First-principles data

| formula | symmetry | case | method | remark | result | experimental value |
|---|---|---|---|---|---|---|
| Th$_{4}$As$_{3}$S | P2/c | - | r²SCAN | - | bulk modulus B$_{0}$ 109 GPa | - |
| Pd$_{15}$AgBi$_{4}$ | P4/mmm | - | r²SCAN | - | partial DOS of Pd 4d states at E$_{F}$ per eV and Pd atom 0.24; partial DOS of Ag 4d states at E$_{F}$ per eV and Ag atom 0.048; partial DOS of Bi 6s states at E$_{F}$ per eV and Bi atom 0.028; partial DOS of Bi 6p states at E$_{F}$ per eV and Bi atom 0.39 | - |
| ZrVSi | P-62m | on the lattice of ZrTiSi | r²SCAN | - | magnetization M 0.59 Bohr magnetons per atom | - |
| Ba5V5O14 | P-3m1 | (11-20) surface | r²SCAN | - | meta-GGA (r2SCAN) adsorption energy for *H -0.855 eV; CO adsorption energy (r2SCAN) -1.44 eV; r²SCAN adsorption energy difference ΔE_H − ΔE_CO 0.59 eV | - |
| K$_{4}$BeP$_{2}$ | R-3m | - | r2SCAN+rVV10 | - | cell volume per atom 31.6 A^3/atom | volume 32.36 Å³/atom (diffraction) |
| C$_{4}$H$_{5}$N | Pnma | - | r2SCAN+rVV10 shifted to the HSE06 gap | - | direct absorption edge (α = 1 μm⁻¹) 5.45 eV; calculated energy difference ΔE (absorption onset minus band gap) 0.26 eV; direct absorption edge (α = 10 μm⁻¹) 5.63 eV; direct contribution to the absorption coefficient at 589 nm 0.00 per μm; theoretical maximum power conversion efficiency of a 0.5 μm thick solar cell from direct absorption 0.0 % | - |
| C$_{16}$H$_{14}$MnN$_{8}$ | P2$_{1}$/c | - | r2SCAN+rVV10 | - | T$_{MFA}$ 7.5 K; Curie–Weiss temperature -7.5 K; total magnon bandwidth W$_{mag}$ 0.78 meV; spin-wave velocity along the fastest direction 0.86 km s⁻¹ | - |
| crystalline TaWC2 on amorphous HfO2 with 7 O/nm² between them | - | - | r2SCAN with HSE06 band edges | a learned potential made the glass; doubtful | p-type barrier height 3.479 eV | - |
| CaRh4Ga2Si | R-3m | - | r²SCAN | - | occupation n_3p per Si atom 2.5; E$_{F}$-referenced center of mass of the occupied Si 3p partial DOS -4.89 eV | - |
| Rb2Sc2Sb2O | I4/mmm | - | r2SCAN+rVV10 | - | E above hull 38 meV atom⁻¹; E$_{coh}$ 4.19 eV atom⁻¹; crystal density 4.53 g/cm^3; DFT+SOC formation energy -1.542 eV atom⁻¹ | - |
| CaLaGa3O7 | Cmm2 | - | HSE06 | - | calculated E$_{gap}$ 4.99 eV | - |
| ordered Hf$_{3}$Sn$_{0.5}$Si$_{0.5}$ | Pm-3 | in the unit cell of Hf$_{6}$WSi | PET-OMAD-S (machine-learned potential) | - | Hill shear modulus 51.62 GPa; Young's modulus (Voigt–Reuss–Hill average) 136.3 GPa; C11 244.8 GPa; C12 66.82 GPa; C44 35.26 GPa; ν (Hill average) 0.320 | - |
| BeSiAsP | I2$_{1}$2$_{1}$2$_{1}$ | oxygen substitutional on arsenic | r2SCAN with HSE06 band edges | - | zero-phonon line energy E$_{ZPL}$ for capture of a hole by the defect with charge 0 0.99 eV; classical hole capture barrier from the configuration coordinate diagram (initial charge 0) 0.01 eV | - |
| LiYP4O12 | C2/c | - | r²SCAN | - | Li rms displacement from equilibrium along a, ⟨u_a²⟩^(1/2), at 298 K 0.122 Å; rms vibrational amplitude of Li in the b direction at 298 K 0.102 Å; Li c-axis RMS displacement at 298 K 0.116 Å; Y rms displacement from equilibrium along a, ⟨u_a²⟩^(1/2), at 298 K 0.075 Å; rms vibrational amplitude of Y in the b direction at 298 K 0.076 Å; Y c-axis RMS displacement at 298 K 0.075 Å | - |
| 3R-molybdenum disulfide | - | 600 K | r2SCAN+rVV10 | - | phonon thermal conductivity along the a axis 49 W m-1 K-1; κ$_{L}$,b 49 W m-1 K-1; lattice part of the thermal conductivity along c 1.5 W m-1 K-1 | - |
| Pm-3m LaMg(100) on P21/c Co2Al9(001) | - | - | r2SCAN+rVV10 | - | work per unit area to separate the interface into two free surfaces 2.47 J/m^2; shortest nearest-neighbour distance across the interface 2.49 Å; ΔΦ (LaMg relative to Co$_{2}$Al$_{9}$) -1.84 eV | - |
| Sc$_{5}$SeS$_{5}$ | P-1 | (010) surface plane, 10.9 Å slab | HSE12s | - | calculated E$_{gap}$ 0.00 eV | - |
| Na$_{2}$Tl$_{2}$IrO$_{6}$ | C2/m | 193Ir Mössbauer spectrum | r²SCAN | - | isomer shift at Ir nuclei with respect to a metallic Ir absorber -0.29 mm/s | - |
| amorphous GeTeSe (atomic ratio Ge:Te:Se = 42:29:29) | - | - | r2SCAN+rVV10 | a learned potential made the glass | average Born effective charge of Ge 2.25 e; average Born effective charge of Se -1.97 e; average Born effective charge of Te -1.28 e | - |
| TmPt$_{2}$Sn | P6$_{3}$/mmc | - | r²SCAN | - | resistivity–mean free path product along the worst axis 26.5 ×10⁻¹⁶ Ω m² | - |
| Ba2CrO5 | C2/m | (20-1) surface, ending in 2 O over Cr | r²SCAN | - | specific surface energy 0.36 J/m^2 | - |
| ZnGaSnSb3 | Imm2 | at 300 K | r2SCAN+rVV10 | - | frequency at which the normalised accumulated lattice thermal conductivity reaches 50% 37 cm^-1; frequency at which the normalised accumulated lattice thermal conductivity reaches 90% 74 cm^-1 | - |
| In2Hf3N4 | P-3m1 | - | r2SCAN+SOC | - | mean density of states in a window of roughly ±0.2 eV centred on E$_{F}$ 0.190 states/eV per atom | - |
| Cu$_{3}$NbSe$_{2}$S$_{2}$ | Cmm2 | sulfur vacancy | DD-RSH-CAM | - | (+1/0) thermodynamic transition level above the valence band edge 1.04 eV; (+1/0) thermodynamic transition level below the conduction band edge 1.73 eV; (0/-1) thermodynamic transition level above the valence band edge 2.63 eV; (0/-1) thermodynamic transition level below the conduction band edge 0.15 eV | - |
| Ga$_{3}$Al$_{3}$N$_{4}$P$_{2}$ | P3m1 | -1.5% [11-20] uniaxial strain | BEEF-vdW | - | mean density of states in a window of roughly ±0.4 eV centred on E$_{F}$ 0.053 states/eV per atom | - |
| Rh$_{3}$Co$_{4}$Ag | Pmm2 | - | r²SCAN | - | mean density of states in a window of roughly ±0.2 eV centred on E$_{F}$ 0.824 states/eV per atom; degree of spin polarisation around E$_{F}$ -48.15 %; largest local spin magnetic moment μ$_{spin}$ 2.110 μB | - |
| In$_{5}$Al$_{2}$N$_{3}$As$_{4}$ | R3m | - | PET-OMAD-S (machine-learned potential) | - | Hill shear modulus 31.09 GPa; Young's modulus (Voigt–Reuss–Hill average) 82.26 GPa; C11 121.0 GPa; C12 56.09 GPa; C13 47.57 GPa; C33 154.8 GPa | - |
| ScPdZn | I4mm | - | r²SCAN | - | resistivity–mean free path product along the worst axis 30.6 ×10⁻¹⁶ Ω m² | - |
| CaLaCu$_{2}$ | P2$_{1}$/m | - | r²SCAN | - | 450 nm reflectance 46 %; 550 nm reflectance 59 %; 633 nm reflectance 62 %; 650 nm reflectance 63 % | - |
| RbCaBiBr6 | P312 | - | r2SCAN+rVV10 shifted to the HSE06 gap | - | ordinary index n$_{o}$ at 589 nm (E ⊥ c) 1.97; c-axis refractive index at 589 nm 1.95 | - |
| RbDyS2 | R-3m | interstitial Dy | HSE06 | 4f levels left out | (+3/+2) thermodynamic transition level above the valence band edge 2.33 eV; (+3/+2) thermodynamic transition level below the conduction band edge 0.86 eV; (+2/+1) thermodynamic transition level above the valence band edge 2.59 eV; (+2/+1) thermodynamic transition level below the conduction band edge 0.60 eV; (+1/0) thermodynamic transition level above the valence band edge 3.08 eV; (+1/0) thermodynamic transition level below the conduction band edge 0.11 eV | - |
| RbV$_{2}$AsO$_{8}$ | P-3 | - | r2SCAN+SOC | - | spin splitting of the valence band 0.00 meV; spin-splitting parameter α of the valence band 0.00 eV Å; conduction-band spin splitting Δ$_{c}$ 0.00 meV; spin-splitting strength α in the conduction band 0.00 eV Å | - |